Calculated properties

## GdCu$_2$AlCr$_8$S$_{16}$ in P$\bar{4}$m2, #115
r²SCAN results
net moment: 0.00 μB/atom

## Y$_2$Ti$_2$SiO$_9$ in C2/m, #12
r²SCAN results
hole mass (at 6° from the normal to the bc plane): 4.8 m_e
hole mass (at 6° from c): 6.4 m_e
hole mass (along b): 9.1 m_e

## AlP/AlAs0.25P0.75 on GaAs(001)
HSE06 + spin-orbit coupling results
electron barrier from the first layer into the second: 0.092 eV
hole barrier from the first layer into the second: -0.109 eV
calculated first layer's gap: 1.886 eV
calculated second layer's gap: 1.870 eV

## CrGe$_2$F$_6$ in C2/c, #15
r²SCAN+U+rVV10 results
remark: without LO-TO splitting
top optical phonon: 569 cm-1

## BiCr$_2$TaO$_8$ in Cmmm, #65
HSE results
calculated least direct gap: 1.32 eV
calculated band gap with spin-orbit coupling: 1.36 eV

## ZnGaAlO$_4$ in Imma, #74, $\mathrm{Ga_{Zn}}$ defect
HSE results
transition level above valence band (+1/0): 5.05 eV
transition level below conduction band (+1/0): 0.05 eV

## Sr$_2$Ta$_2$O$_7$(010)/CuAlS$_2$(101)
r²SCAN+rVV10 results
work of separation: 0.739 J/m²
shortest distance across: 1.80 Å
interface dipole: -1.27 eV

## GaSbS3 in Pnma, (111) surface, ending in S over Sb, S and S, from the bulk band edges
r²SCAN+rVV10 results
surface electron affinity: 4.82 eV

## Zr3RhS in Cmcm
r²SCAN results
colour CIELAB (L*): 79
colour CIELAB (a*): -2
colour CIELAB (b*): 10
colour CIELAB (C*): 10

## C$_6$H$_{12}$CaO$_{12}$S$_2$ in P$\bar{1}$, #2
r²SCAN+rVV10 results
elastic constant (C44): 4.5 GPa
elastic constant (C55): 4.9 GPa
elastic constant (C66): 9.8 GPa
elastic constant (C14): -2.0 GPa
elastic constant (C15): -1.0 GPa
elastic constant (C16): -1.2 GPa

## Rb3AcNp2O9 in P-3m1
r²SCAN results
electron mass (in the ab plane): 4.7 m_e
electron mass (along c): 35 m_e

## CoGa$_4$Al in I4/mcm, #140
r²SCAN results
remark: metallic, and in good metals electrons carry most of the heat
electronic thermal conductivity by Wiedemann Franz at 300 K: 8.2 W/(m K)
bulk over shear modulus: 2.38
longitudinal sound speed: 4.90 km/s
transverse sound speed: 2.54 km/s
mean sound speed: 2.85 km/s
Debye temperature: 341 K
minimum lattice thermal conductivity: 0.90 W/(m K)

## MoO(PO$_4$) in Cc, #9
r²SCAN+U results
bulk over shear modulus: 1.43
longitudinal sound speed: 5.63 km/s
transverse sound speed: 3.39 km/s
mean sound speed: 3.75 km/s
Debye temperature: 482 K
minimum lattice thermal conductivity: 1.3 W/(m K)

## Mg2TiIr5B2 in P4/mbm, (100) surface, ending in B over Ir
r²SCAN results
work function: 4.95 eV

## Ba$_3$SnS$_4$ in Pmm2, #25
r²SCAN+rVV10 results
calculated band gap: 0.99 eV

## ScRuGa in Imma
r²SCAN results
volume: 16.4 Å³/atom

## Pd$_{12}$Sn$_3$Sb in P4/mmm, #123
r²SCAN results
field gradient Vzz (Sb): 1.80 ×10²¹ V/m²
field gradient's asymmetry (Sb): 0.00
quadrupole coupling size (Sb): 23.6 MHz
highest NQR line (Sb): 7.08 MHz

## CuAlSe$_2$ in P3m1, #156
HSE results
remark: without LO-TO splitting
top optical phonon: 442 cm-1

## SrLaSbTe in R3m, Te vacancy
r²SCAN+rVV10 with HSE06 band edges results
remark: further charges may be stable
unpaired electrons (charge +2): 0.00
unpaired electrons (charge +1): 1

## V$_2$BC in Amm2, #38
N12 results
energy of formation: -0.68 eV/atom

## Ca$_5$Pd$_2$Sb in I4/mcm, #140, recoil-free γ-ray resonance absorption by antimony-121
r²SCAN results
isomer shift against InSb (Sb): 1.11 mm/s
quadrupole coupling (Sb): -1.21 mm/s
field gradient Vzz (Sb): 2.76 ×10²¹ V/m²
field gradient's asymmetry (Sb): 0.00

## olivine-type MgAl$_2$S$_4$
r²SCAN results
r2SCAN gap without the coupling: 3.53 eV
experiment: band gap 4.14 eV (single crystal, 300 K, optical energy gap)

## Ga(010) on CaMoO4(001) (scheelite structure)
r²SCAN+rVV10 with HSE06 band edges results
electron barrier: 0.53 eV

## V$_3$GaN in Cmcm, #63
r²SCAN results
bulk modulus: 157 GPa

## In$_4$GaAlN$_6$ in R3, #146, $\mathrm{Ge_{In}}$ defect (site 2 of 2), 1 in every 8 substituted
HSE results
remark: doubtful: it includes the strain energy of another functional's geometry
substitution energy: 0.96 eV

## rhombohedral Al2 Ga1 In1 P4 in R3m
LAK results
calculated widest gap near the Fermi level: 1.937 eV
calculated gap between filled and empty levels: 1.937 eV

## Li$_3$Ru in P6$_3$/mmc, #194, at the lattice parameters of Mg$_3$Ru
r²SCAN results
density of states within about 0.2 eV of the Fermi level: 0.841 states/eV per atom
spin polarisation near the Fermi level: -63.17 %
largest spin moment on one atom: 1.790 μB

## demicheleite-(I) (BiSI) in Pnma
r²SCAN and r²SCAN+rVV10 results
electronic permittivity: 8.65
ionic permittivity: 29.8
refractive index: 2.94
birefringence: 0.642
reflectance below the gap: 0.243
electronic polarisability: 15.9 Å³ per formula unit

## Na$_4$NpO$_4$(OH)$_3$·2H$_2$O in P$\bar{1}$, #2
r²SCAN results
shear modulus: 15.7 GPa
Young's modulus: 41.1 GPa
Poisson ratio: 0.31
density: 3.46 g/cm³
hydrostatic bulk modulus: 35.7 GPa
universal anisotropy index: 0.91

## Mg$_3$Zn$_2$Ga$_2$ in Immm, #71
r²SCAN results
reflectance (450 nm): 75 %
reflectance (550 nm): 76 %
reflectance (633 nm): 73 %
reflectance (650 nm): 73 %

## SbAs in R3m
GGA-PBE results
volume: 26.7 Å³/atom
experiment: SbAs (R-3m): volume 25.35 Å³/atom (diffraction)

## BaICl in P4/nmm, #129
r²SCAN+rVV10 results
bulk modulus: 30 GPa